first-order quasi-harmonic phonons in HSE06 (with r2SCAN's k-mesh correction) run on HfO2 (space group Pbcn, #60) finished: average linear thermal expansion coefficient at 300 K (HSE06) = 2.7 10⁻⁶/K, HSE06 average coefficient of linear thermal expansion between 300 and 1000 K = 3.8 10⁻⁶/K, HSE06-calculated mean Grüneisen constant at 300 K = 0.61, isochoric temperature derivative of pressure at 300 K from the HSE06 hybrid functional = 1.56 MPa/K, HSE06-calculated bulk modulus in the Reuss approximation at T = 300 K = 190.5 GPa, C_p(300 K) from HSE06 = 57.6 J/(mol K) [measured: HfO2 (PbCl2 type, Pnma): bulk modulus 340 GPa; HfO2 (phase not stated): linear thermal expansion coefficient 6.45 10⁻⁶/K (293 to 1973 K), heat capacity 60.3 J/(mol K) (298 K)]
first-order quasi-harmonic phonons in HSE06 (with r2SCAN's k-mesh correction) run on NaCuO2 (space group C2/m, #12) finished: average linear thermal expansion coefficient at 300 K (HSE06) = 19.2 10⁻⁶/K, HSE06-calculated mean Grüneisen constant at 300 K = 1.05, isochoric temperature derivative of pressure at 300 K from the HSE06 hybrid functional = 2.87 MPa/K, HSE06-calculated bulk modulus in the Reuss approximation at T = 300 K = 48.3 GPa, C_p(300 K) from HSE06 = 78.8 J/(mol K), HSE06 volume at 300 K including vibrational effects = 11.83 Å3/atom [measured: volume 11.44 Å³/atom (diffraction)]
first-order quasi-harmonic phonons in HSE06 (with r2SCAN's k-mesh correction) run on spinel MgCo2O4 finished: average linear thermal expansion coefficient at 300 K (HSE06) = 4.4 10⁻⁶/K, HSE06 average coefficient of linear thermal expansion between 300 and 1000 K = 6.2 10⁻⁶/K, HSE06-calculated mean Grüneisen constant at 300 K = 0.96, isochoric temperature derivative of pressure at 300 K from the HSE06 hybrid functional = 2.82 MPa/K, HSE06-calculated bulk modulus in the Reuss approximation at T = 300 K = 214.0 GPa, C_p(300 K) from HSE06 = 116.9 J/(mol K)
first-order quasi-harmonic phonons in HSE06 (with r2SCAN's k-mesh correction) run on α-Sr3(PO4)2 finished: average linear thermal expansion coefficient at 300 K (HSE06) = 17.5 10⁻⁶/K, HSE06 average coefficient of linear thermal expansion between 300 and 1000 K = 18.6 10⁻⁶/K, HSE06-calculated mean Grüneisen constant at 300 K = 1.98, isochoric temperature derivative of pressure at 300 K from the HSE06 hybrid functional = 4.45 MPa/K, HSE06-calculated bulk modulus in the Reuss approximation at T = 300 K = 79.8 GPa, C_p(300 K) from HSE06 = 235 J/(mol K) [measured: bulk modulus 89.5 GPa (powder, room-temperature synchrotron XRD in multianvil press to 20 GPa)]
first-order quasi-harmonic phonons in HSE06 (with r2SCAN's k-mesh correction) run on Mg4B6O12S (space group I-43m) finished: average linear thermal expansion coefficient at 300 K (HSE06) = 2.7 10⁻⁶/K, HSE06 average coefficient of linear thermal expansion between 300 and 1000 K = 4.8 10⁻⁶/K, HSE06-calculated mean Grüneisen constant at 300 K = 0.60, isochoric temperature derivative of pressure at 300 K from the HSE06 hybrid functional = 1.38 MPa/K, HSE06-calculated bulk modulus in the Reuss approximation at T = 300 K = 172.0 GPa, C_p(300 K) from HSE06 = 317 J/(mol K)
first-order quasi-harmonic phonons in HSE06 (with r2SCAN's k-mesh correction) run on Nb3Rh (space group Pm-3n, #223) finished: average linear thermal expansion coefficient at 300 K (HSE06) = 5.4 10⁻⁶/K, HSE06 average coefficient of linear thermal expansion between 300 and 1000 K = 5.6 10⁻⁶/K, HSE06-calculated mean Grüneisen constant at 300 K = 1.53, isochoric temperature derivative of pressure at 300 K from the HSE06 hybrid functional = 3.58 MPa/K, HSE06-calculated bulk modulus in the Reuss approximation at T = 300 K = 219.2 GPa, C_p(300 K) from HSE06 = 96.0 J/(mol K)
first-order quasi-harmonic phonons in HSE06 (with r2SCAN's k-mesh correction) run on LaPd3Se4 (space group Pm-3n, #223) finished: average linear thermal expansion coefficient at 300 K (HSE06) = 8.4 10⁻⁶/K, HSE06 average coefficient of linear thermal expansion between 300 and 1000 K = 8.7 10⁻⁶/K, HSE06-calculated mean Grüneisen constant at 300 K = 1.25, isochoric temperature derivative of pressure at 300 K from the HSE06 hybrid functional = 2.27 MPa/K, HSE06-calculated bulk modulus in the Reuss approximation at T = 300 K = 88.5 GPa, C_p(300 K) from HSE06 = 194.4 J/(mol K)
first-order quasi-harmonic phonons in HSE06 (with r2SCAN's k-mesh correction) run on CuPN2 (space group I-42d) finished: average linear thermal expansion coefficient at 300 K (HSE06) = 7.4 10⁻⁶/K, HSE06 average coefficient of linear thermal expansion between 300 and 1000 K = 8.9 10⁻⁶/K, HSE06-calculated mean Grüneisen constant at 300 K = 1.68, isochoric temperature derivative of pressure at 300 K from the HSE06 hybrid functional = 4.55 MPa/K, HSE06-calculated bulk modulus in the Reuss approximation at T = 300 K = 201.9 GPa, C_p(300 K) from HSE06 = 64.0 J/(mol K)
first-order quasi-harmonic phonons in HSE06 (with r2SCAN's k-mesh correction) run on PtHfO4 (space group Imma, #74) finished: average linear thermal expansion coefficient at 300 K (HSE06) = 3.0 10⁻⁶/K, HSE06 average coefficient of linear thermal expansion between 300 and 1000 K = 4.5 10⁻⁶/K, HSE06-calculated mean Grüneisen constant at 300 K = 0.62, isochoric temperature derivative of pressure at 300 K from the HSE06 hybrid functional = 1.61 MPa/K, HSE06-calculated bulk modulus in the Reuss approximation at T = 300 K = 177.2 GPa, C_p(300 K) from HSE06 = 109.2 J/(mol K)
first-order quasi-harmonic phonons in HSE06 (with r2SCAN's k-mesh correction) run on AlSi2ON3 (space group P2_1/m, #11) finished: average linear thermal expansion coefficient at 300 K (HSE06) = 1.1 10⁻⁶/K, HSE06 average coefficient of linear thermal expansion between 300 and 1000 K = 2.7 10⁻⁶/K, HSE06-calculated mean Grüneisen constant at 300 K = 0.34, isochoric temperature derivative of pressure at 300 K from the HSE06 hybrid functional = 0.73 MPa/K, HSE06-calculated bulk modulus in the Reuss approximation at T = 300 K = 214.4 GPa, C_p(300 K) from HSE06 = 98.0 J/(mol K) [measured: AlSi2ON3 (β, P63/m): linear thermal expansion coefficient 4.1 10⁻⁶/K (ceramic)]
first-order quasi-harmonic phonons in HSE06 (with r2SCAN's k-mesh correction) run on corundum-type Ga2O3 finished: average linear thermal expansion coefficient at 300 K (HSE06) = 7.0 10⁻⁶/K, HSE06 average coefficient of linear thermal expansion between 300 and 1000 K = 8.6 10⁻⁶/K, HSE06-calculated mean Grüneisen constant at 300 K = 1.52, isochoric temperature derivative of pressure at 300 K from the HSE06 hybrid functional = 4.82 MPa/K, HSE06-calculated bulk modulus in the Reuss approximation at T = 300 K = 225.9 GPa, C_p(300 K) from HSE06 = 94.0 J/(mol K) [measured: linear thermal expansion coefficient 11 10⁻⁶/K (α (corundum), powder, along c), bulk modulus 220 GPa (powder, synchrotron X-ray diffraction in a diamond-anvil cell); Ga2O3 (rhombic): heat capacity 92.1 J/(mol K) (298 K)]
first-order quasi-harmonic phonons in HSE06 (with r2SCAN's k-mesh correction) run on 2H-CuAlO2 (space group P63/mmc) finished: average linear thermal expansion coefficient at 300 K (HSE06) = 6.2 10⁻⁶/K, HSE06 average coefficient of linear thermal expansion between 300 and 1000 K = 8.1 10⁻⁶/K, HSE06-calculated mean Grüneisen constant at 300 K = 1.09, isochoric temperature derivative of pressure at 300 K from the HSE06 hybrid functional = 3.20 MPa/K, HSE06-calculated bulk modulus in the Reuss approximation at T = 300 K = 169.6 GPa, C_p(300 K) from HSE06 = 71.2 J/(mol K) [measured: CuAlO2 (R-3m): bulk modulus 200 GPa (high-pressure X-ray diffraction); CuAlO2 (delafossite, R-3m): linear thermal expansion coefficient 11.2 10⁻⁶/K (along a, 298 to 1273 K)]
first-order quasi-harmonic phonons in HSE06 (with r2SCAN's k-mesh correction) run on alpha-GaF3 finished: average linear thermal expansion coefficient at 300 K (HSE06) = 22.4 10⁻⁶/K, HSE06-calculated mean Grüneisen constant at 300 K = 0.71, isochoric temperature derivative of pressure at 300 K from the HSE06 hybrid functional = 1.96 MPa/K, HSE06-calculated bulk modulus in the Reuss approximation at T = 300 K = 28.4 GPa, C_p(300 K) from HSE06 = 83.2 J/(mol K), HSE06 volume at 300 K including vibrational effects = 12.57 Å3/atom [measured: bulk modulus 28 GPa (powder, angle-dispersive X-ray diffraction up to 10 GPa), heat capacity 89 J/(mol K) (298.15 K), volume 11.77 Å³/atom (293 K, diffraction)]
first-order quasi-harmonic phonons in HSE06 (with r2SCAN's k-mesh correction) run on antifluorite Mg2Si finished: average linear thermal expansion coefficient at 300 K (HSE06) = 13.82 10⁻⁶/K, HSE06 average coefficient of linear thermal expansion between 300 and 1000 K = 14.9 10⁻⁶/K, HSE06-calculated mean Grüneisen constant at 300 K = 1.34, isochoric temperature derivative of pressure at 300 K from the HSE06 hybrid functional = 2.34 MPa/K, HSE06-calculated bulk modulus in the Reuss approximation at T = 300 K = 55.2 GPa, C_p(300 K) from HSE06 = 68.4 J/(mol K) [measured: linear thermal expansion coefficient 14.8 10⁻⁶/K (CaF2 type), Grüneisen parameter 1.32 (high-temperature value, thermal expansion), bulk modulus 57 GPa, heat capacity 68.43 J/(mol K) (298.15 K, calorimetry)]
first-order quasi-harmonic phonons in HSE06 (with r2SCAN's k-mesh correction) run on MgZnS2 (space group Pna21) finished: average linear thermal expansion coefficient at 300 K (HSE06) = 6.5 10⁻⁶/K, HSE06 average coefficient of linear thermal expansion between 300 and 1000 K = 7.5 10⁻⁶/K, HSE06-calculated mean Grüneisen constant at 300 K = 0.74, isochoric temperature derivative of pressure at 300 K from the HSE06 hybrid functional = 1.28 MPa/K, HSE06-calculated bulk modulus in the Reuss approximation at T = 300 K = 64.7 GPa, C_p(300 K) from HSE06 = 89.6 J/(mol K)
first-order quasi-harmonic phonons in HSE06+D3 (with r2SCAN's k-mesh correction) run on AlSiS (space group R-3m, #166) (remark: relaxed again to a c axis 9% shorter than its try's) finished: average linear thermal expansion coefficient at 300 K (HSE06) = 4.5 10⁻⁶/K, HSE06 average coefficient of linear thermal expansion between 300 and 1000 K = 5.4 10⁻⁶/K, HSE06-calculated mean Grüneisen constant at 300 K = 0.343, isochoric temperature derivative of pressure at 300 K from the HSE06 hybrid functional = 0.56 MPa/K, C_p(300 K) from HSE06 = 61.5 J/(mol K), HSE06 axial thermal expansivity along a at T = 300 K = 3.6 10⁻⁶/K
first-order quasi-harmonic phonons in HSE06 (with r2SCAN's k-mesh correction) run on SrCu4Zn2 (space group P21/c) finished: average linear thermal expansion coefficient at 300 K (HSE06) = 23.0 10⁻⁶/K, HSE06-calculated mean Grüneisen constant at 300 K = 1.73, isochoric temperature derivative of pressure at 300 K from the HSE06 hybrid functional = 4.21 MPa/K, HSE06-calculated bulk modulus in the Reuss approximation at T = 300 K = 55.8 GPa, C_p(300 K) from HSE06 = 176.4 J/(mol K), HSE06 volume at 300 K including vibrational effects = 16.89 Å3/atom
first-order quasi-harmonic phonons in HSE06 (with r2SCAN's k-mesh correction) run on Ga4SbSi3P3N12 (space group P-43n, #218) finished: average linear thermal expansion coefficient at 300 K (HSE06) = 2.0 10⁻⁶/K, HSE06 average coefficient of linear thermal expansion between 300 and 1000 K = 3.3 10⁻⁶/K, HSE06-calculated mean Grüneisen constant at 300 K = 0.54, isochoric temperature derivative of pressure at 300 K from the HSE06 hybrid functional = 1.05 MPa/K, HSE06-calculated bulk modulus in the Reuss approximation at T = 300 K = 173.8 GPa, C_p(300 K) from HSE06 = 345 J/(mol K)
first-order quasi-harmonic phonons in HSE06 (with r2SCAN's k-mesh correction) run on Mg2Si2As3P (space group C2, #5) finished: average linear thermal expansion coefficient at 300 K (HSE06) = 4.2 10⁻⁶/K, HSE06 average coefficient of linear thermal expansion between 300 and 1000 K = 5.0 10⁻⁶/K, HSE06-calculated mean Grüneisen constant at 300 K = 0.53, isochoric temperature derivative of pressure at 300 K from the HSE06 hybrid functional = 0.84 MPa/K, HSE06-calculated bulk modulus in the Reuss approximation at T = 300 K = 66.8 GPa, C_p(300 K) from HSE06 = 174.4 J/(mol K)
first-order quasi-harmonic phonons in HSE06 (with r2SCAN's k-mesh correction) run on calcium ferrite-type SrIn2O4 finished: average linear thermal expansion coefficient at 300 K (HSE06) = 9.6 10⁻⁶/K, HSE06 average coefficient of linear thermal expansion between 300 and 1000 K = 10.8 10⁻⁶/K, HSE06-calculated mean Grüneisen constant at 300 K = 1.59, isochoric temperature derivative of pressure at 300 K from the HSE06 hybrid functional = 4.09 MPa/K, HSE06-calculated bulk modulus in the Reuss approximation at T = 300 K = 139.4 GPa, C_p(300 K) from HSE06 = 147.0 J/(mol K)
first-order quasi-harmonic phonons in HSE06 (with r2SCAN's k-mesh correction) run on Ag2MgSnTe4 (space group I-42m, #121) finished: average linear thermal expansion coefficient at 300 K (HSE06) = 7.9 10⁻⁶/K, HSE06 average coefficient of linear thermal expansion between 300 and 1000 K = 8.3 10⁻⁶/K, HSE06-calculated mean Grüneisen constant at 300 K = 0.76, isochoric temperature derivative of pressure at 300 K from the HSE06 hybrid functional = 0.90 MPa/K, HSE06-calculated bulk modulus in the Reuss approximation at T = 300 K = 37.2 GPa, C_p(300 K) from HSE06 = 194.4 J/(mol K)
first-order quasi-harmonic phonons in HSE06 (with r2SCAN's k-mesh correction) run on TiTa3B8 (space group P6/mmm, #191) finished: average linear thermal expansion coefficient at 300 K (HSE06) = 5.9 10⁻⁶/K, HSE06 average coefficient of linear thermal expansion between 300 and 1000 K = 7.55 10⁻⁶/K, HSE06-calculated mean Grüneisen constant at 300 K = 1.78, isochoric temperature derivative of pressure at 300 K from the HSE06 hybrid functional = 5.29 MPa/K, HSE06-calculated bulk modulus in the Reuss approximation at T = 300 K = 297.4 GPa, C_p(300 K) from HSE06 = 194 J/(mol K)
first-order quasi-harmonic phonons in HSE06 (with r2SCAN's k-mesh correction) run on orthorhombic ZnAs finished: average linear thermal expansion coefficient at 300 K (HSE06) = 11.5 10⁻⁶/K, HSE06 average coefficient of linear thermal expansion between 300 and 1000 K = 12.0 10⁻⁶/K, HSE06-calculated mean Grüneisen constant at 300 K = 1.19, isochoric temperature derivative of pressure at 300 K from the HSE06 hybrid functional = 2.37 MPa/K, HSE06-calculated bulk modulus in the Reuss approximation at T = 300 K = 66.5 GPa, C_p(300 K) from HSE06 = 48.0 J/(mol K)
first-order quasi-harmonic phonons in HSE06 (with r2SCAN's k-mesh correction) run on antiperovskite Lu3AlC (space group Pm-3m) finished: average linear thermal expansion coefficient at 300 K (HSE06) = 7.7 10⁻⁶/K, HSE06 average coefficient of linear thermal expansion between 300 and 1000 K = 8.3 10⁻⁶/K, HSE06-calculated mean Grüneisen constant at 300 K = 1.20, isochoric temperature derivative of pressure at 300 K from the HSE06 hybrid functional = 2.10 MPa/K, HSE06-calculated bulk modulus in the Reuss approximation at T = 300 K = 89.7 GPa, C_p(300 K) from HSE06 = 113.5 J/(mol K)
first-order quasi-harmonic phonons in HSE06 (with r2SCAN's k-mesh correction) run on Ba3(BO3)As (space group P63/mmc) finished: average linear thermal expansion coefficient at 300 K (HSE06) = 14.6 10⁻⁶/K, HSE06-calculated mean Grüneisen constant at 300 K = 1.38, isochoric temperature derivative of pressure at 300 K from the HSE06 hybrid functional = 1.98 MPa/K, HSE06-calculated bulk modulus in the Reuss approximation at T = 300 K = 43.8 GPa, C_p(300 K) from HSE06 = 162.4 J/(mol K), HSE06 volume at 300 K including vibrational effects = 23.38 Å3/atom [measured: volume 22.50 Å³/atom (diffraction)]
first-order quasi-harmonic phonons in HSE06 (with r2SCAN's k-mesh correction) run on Na7BiMg2HgTeO12 (space group P2) finished: average linear thermal expansion coefficient at 300 K (HSE06) = 16.7 10⁻⁶/K, HSE06 average coefficient of linear thermal expansion between 300 and 1000 K = 18.5 10⁻⁶/K, HSE06-calculated mean Grüneisen constant at 300 K = 1.47, isochoric temperature derivative of pressure at 300 K from the HSE06 hybrid functional = 4.07 MPa/K, HSE06-calculated bulk modulus in the Reuss approximation at T = 300 K = 78.5 GPa, C_p(300 K) from HSE06 = 499 J/(mol K)